Simulation summary

| Crystal | Symmetry | Case | Method | Volume [Å³/atom] | experiment |
|---|---|---|---|---|---|
| Zr3Bi4O12 | I4/mmm, tetragonal | - | r²SCAN+D3(BJ) | 14.1 | - |
| Cu2CdSnTeS3 | I-42m, tetragonal | chemically disordered alloy | r²SCAN+rVV10 | 22.9 | - |
| ordered Zr0.75Ti0.25Se2 | R-3m, rhombohedral | - | r²SCAN+D3(BJ) | 25.3 | - |
| Ga2TiS5 | P21/m | - | r²SCAN+rVV10 | 20.7 | - |
| Ta2Nb2CrN5 | P-6m2 | - | r²SCAN | 10.4 | - |
| SnHfO4 | Cmmm, orthorhombic | at 9 GPa | GGA-PBEsol | 11.8 | - |
| Cu2Co5Y2 | R-3m, rhombohedral | - | r²SCAN | 14.5 | - |
| CaMg2Zn | Cmcm | - | r²SCAN | 24.4 | - |
| B2 MnNi | Pm-3m, cubic | +0.5% biaxial strain in the (001) plane | MEAM (force field) | 11.6 | unstrained MnNi (Pm-3m): volume = 13.23 Å³/atom (diffraction) |
| CuAs2O6 | P-1, triclinic | - | rev-vdW-DF2 | 13.9 | - |
| MoTi3Si4 | Pmmm, orthorhombic | - | GGA-PBEsol | 14.2 | - |
| Sn2Pb3MgTe6 | C2/m, monoclinic | - | HSE | 32.4 | - |